* Ta₂GaC in R3̄m: r2SCAN Ga NQCC (absolute value) 61.1 MHz, highest pure quadrupole resonance frequency of gallium 30.5 MHz, V_zz(C) 0.28 ×10²¹ V/m², EFG asymmetry parameter η at the C site 0.01
* La₂SiO₄Se in Pbcm, F_{O} defect, site 8e at 0.23 0.58 0.03, in the growth that favours it most: r2SCAN with HSE06 band edges defect formation energy E^f for a mid-gap Fermi level 1.60 eV
* Ga₃AlP₂Sb₂ in P3m1, +1% uniaxial strain along [11-20]: PBEsol average DOS within approximately ±0.2 eV of the Fermi level 0.050 states/eV per atom, strain energy E_s 0.683 meV atom⁻¹, uniaxial stress (tension positive) 0.896 GPa
* monoclinic Ba₂BiTaO₆, conduction electrons: r2SCAN + spin-orbit coupling peak thermoelectric power factor per relaxation time at 300 K 10 ×10¹⁰ W/(m K² s), peak thermoelectric power factor per relaxation time at 600 K 31 ×10¹⁰ W/(m K² s), peak thermoelectric power factor per relaxation time at 900 K 51 ×10¹⁰ W/(m K² s)
* TaNb₂Te₆ in C2/m: r2SCAN+rVV10 stiffness coefficient c46 16.5 GPa
* MnFe₂Al₄ in R3̄m: LDA (remark: not the ground state) net spin moment 0.68 μ_B/atom
* Sr₂SbO₂Se₂ in C2/m: r2SCAN shortest Sb–O bond length 2.06 Å, shortest Sr–O bond length 2.42 Å, shortest Sb–Se bond length 2.82 Å
* WFe₂Ir in P4/mmm: r2SCAN real permittivity ε′ at 633 nm -0.18, imaginary part of the dielectric function at 633 nm 37
* Y₃PdZn₂Al₃ in P6̄2m: SevenNet-l3i5 (machine-learned potential) average volume per atom 20.3 A^3/atom
* Cs2CaVBr6 in R-3m: r2SCAN+U+rVV10 energy above the ground-state hull 21 meV atom⁻¹, D_calc 4.16 g/cm³
* cubic Ag (100)/cubic Fe₃Al (100) interface: r2SCAN+rVV10 interface separation energy 3.25 J m-2, shortest distance across the interface 2.74 Å, ΔΦ (film relative to the substrate) 0.254 eV
* Zr₃Si₂ on a Si (001) substrate, with segregated Al: r2SCAN areal energy density of the interface 0.82 J m-2
* CaIrInGa in C2/m: r2SCAN lightness (L*) 75, a* coordinate in CIELAB color space 0.00, CIELAB b* 2, CIELAB chroma C* 2
* WMoTeSeS2 in P3m1: r2SCAN+rVV10 density of states at the Fermi energy including spin-orbit interaction 0.08 per eV per atom
* RbSnGeTe₃ in Cmcm: r2SCAN+rVV10 V_zz(Ge) 4.89 ×10²¹ V/m², EFG asymmetry parameter η at the Ge site 0.17, Ge NQCC (absolute value) 23.2 MHz, highest pure quadrupole resonance frequency of germanium 3.85 MHz
* Al₆Ge₅ in R3̄c, As_{Ge} defect, site 12c at 0 0 0.14, in the growth that favours it most: r2SCAN with HSE06 band edges defect formation energy E^f for a mid-gap Fermi level 0.70 eV
* palmierite-type Ba₃Nb₂O₈, -0.5% biaxial strain in the (0001) plane: HSE06+BSE binding energy of the lowest Q = 0 exciton 1.231 eV, energy of the first bright exciton 5.111 eV, RI at 589 nm (incl. excitons) 1.997
* lead orthosilicate in I4/mmm: HSE06 (remark: doubtful: the cell is unstable against strain in DFT) second-order elastic constant C11 176.4 GPa, second-order elastic constant C12 88.07 GPa, second-order elastic constant C13 32.82 GPa, second-order elastic constant C33 37.03 GPa, second-order elastic constant C44 -37.61 GPa
* Co₄Be₃B in P4/mmm: r2SCAN Fermi-level DOS projected onto Co 3d orbitals (per eV per Co atom) 0.82, Fermi-level DOS projected onto B 2p orbitals (per eV per B atom) 0.073
* HfAg₅ in P4/mmm: HSEsol (remark: without LO-TO splitting) highest Γ-point phonon frequency 168 cm^-1
* antimony telluride in C2/m: r2SCAN+rVV10 K/G 2.10, compressional wave velocity 2.39 km/s, speed of sound (transverse waves) 1.29 km/s, mean sound velocity v_m 1.44 km/s, Debye temperature 133 K, minimum lattice thermal conductivity 0.27 W/mK [measured: Sb2Te3 (R-3m): longitudinal speed of sound = 2.95 km/s (polycrystal, 300 K, resonant ultrasound), transverse speed of sound = 1.75 km/s (polycrystal, 300 K, resonant ultrasound), mean speed of sound = 1.85 km/s (powder, 20 K, Debye average from the Debye level in nuclear inelastic scattering), Debye temperature = 160 K]
* Y₃Pd₁₂Bi in P4/mmm: r2SCAN V_zz(Bi) 3.26 ×10²¹ V/m², EFG asymmetry parameter η at the Bi site 0.00, Bi NQCC (absolute value) 33.3 MHz, highest pure quadrupole resonance frequency of bismuth 5.54 MHz
* half-Heusler ErPdSb: B3LYP compression modulus 88 GPa
* Rh₈Cu (100) surface in I4/mmm, 8.0 Å film: HSE06 vacuum work function 4.21 eV